Compound  Space group  Case  Functional  Result  experimental value
Hf3TiO8  No. 12  -  HSE  computed direct gap Eg,dir 4.237 eV  -
Pb9Sb8S21  No. 15  +3.38% shear strain between [100] and [010]  DD-RSH-CAM  computed direct gap Eg,dir 2.256 eV  unstrained Pb9Sb8S21 (C2/c): band gap = 1.5 eV (powder, diffuse reflectance absorption edge)
beta-Be3N2  -  -1.5% biaxial strain in the (0001) plane  rSCAN  computed direct gap Eg,dir 5.484 eV  Be3N2 (Ia-3): band gap = 3.8 eV (film, ellipsometry)
In3Al3P5Sb  Cm  -  HISS  computed direct gap Eg,dir 1.933 eV; hole conductivity effective mass (directional harmonic mean) 0.317 m₀  -
ZnAlSbTe  No. 160  -  HSE  computed direct gap Eg,dir 1.991 eV  -
C4H4S2  No. 4  -  HISS  computed direct gap Eg,dir 3.349 eV  -
Al3GaSe6  No. 8  +3% biaxial strain in the (001) plane  HSE  computed direct gap Eg,dir 3.075 eV; hole conductivity effective mass (directional harmonic mean) 0.602 m₀; strain energy 9.255 meV per atom; average in-plane stress (tensile positive) 1.762 GPa  -
CuGaSnSe4  Imma  -  r²SCAN  computed direct gap Eg,dir 0.469 eV  -
SrCaAuSb  No. 216  -0.75% uniaxial strain along [100]  TASK  computed direct gap Eg,dir 1.241 eV  -
BiSb3P4Se4  No. 1  -  M06-SX  computed direct gap Eg,dir 1.760 eV  -
Na2SiSe3  No. 36  +1% biaxial strain in the (001) plane  M08-HX  computed direct gap Eg,dir 5.239 eV  -
BeCdHgS3  P3m1  -  LDA (VWN)  computed direct gap Eg,dir 0.651 eV  -
Cd4BeTe5  No. 160  +2% uniaxial strain along [0001]  HSE  computed direct gap Eg,dir 1.618 eV  -
KMnSb  P4/nmm  -  GW (G0W0@HSE06)  computed direct gap Eg,dir 1.800 eV  -
WOBr4  I4  -2.25% biaxial strain in the (001) plane  B3PW91  computed direct gap Eg,dir 2.067 eV  -
YNbO4  No. 115  -  rev-vdW-DF2  computed direct gap Eg,dir 2.042 eV  YNbO4 (C2/c): optical gap = 4.4 eV (at an unstated temperature, from Tauc plots of transmittance, on a single crystal)
Si3Ge3N8  No. 166  -  HISS+SOC  computed direct gap Eg,dir 5.056 eV; hole conductivity effective mass (directional harmonic mean) 0.747 m₀; Hill-averaged shear modulus GH 242.2 GPa; E_Hill 579.9 GPa; elastic modulus C11 691.9 GPa; elastic modulus C12 157.2 GPa  -
LiBaAs  No. 194  -  HSE  computed direct gap Eg,dir 1.559 eV  -
CaMgSe2  No. 63  -  LMBJ  computed direct gap Eg,dir 3.382 eV  -
Li2InRhO4  No. 10  -  DD-r2SCANH  computed direct gap Eg,dir 3.874 eV  -
C16H8N2  No. 2  at 1 GPa  r2SCANh  computed direct gap Eg,dir 2.112 eV  -
Cd7Se5Te2  R3m  -  GW (G0W0@r2SCAN)  computed direct gap Eg,dir 0.981 eV  -
BeLiVO4  No. 82  +2.25% biaxial strain in the (100) plane  HSE  computed direct gap Eg,dir 5.275 eV  -
SrPtH4  No. 71  +2.25% shear strain between [001] and [100]  r2SCAN-L  computed direct gap Eg,dir 2.221 eV  -
CdZn7O8  No. 156  +2% biaxial strain in the (11-20) plane, other dimensions held  PBEsol+D3  computed direct gap Eg,dir 0.262 eV  -
Lu2Al2GaN5  R-3m  -  HSE  computed direct gap Eg,dir 3.185 eV  -
C16H4Cl4N4  P-1  at 1 GPa  HSE12s  computed direct gap Eg,dir 2.283 eV  -
thenardite-type Cd2SiO4  -  -  HSE  computed direct gap Eg,dir 3.316 eV  -
MgZnO2  No. 186  at 1.5 GPa  TPSSh  computed direct gap Eg,dir 2.701 eV  MgZnO2 (alloy, P63mc): band gap = 4.5 eV (film)
Cs5H3F2  C2/m  +2.4% biaxial strain in the (001) plane, other dimensions held  PBE0-1/3  computed direct gap Eg,dir 5.173 eV  -
ZrSn3Se8  No. 164  +1.12% shear strain between [11-20] and [0001]  SCAN+rVV10  computed direct gap Eg,dir 0.461 eV  -
CdGeAsSb  No. 9  -  HSE  computed direct gap Eg,dir 0.303 eV  -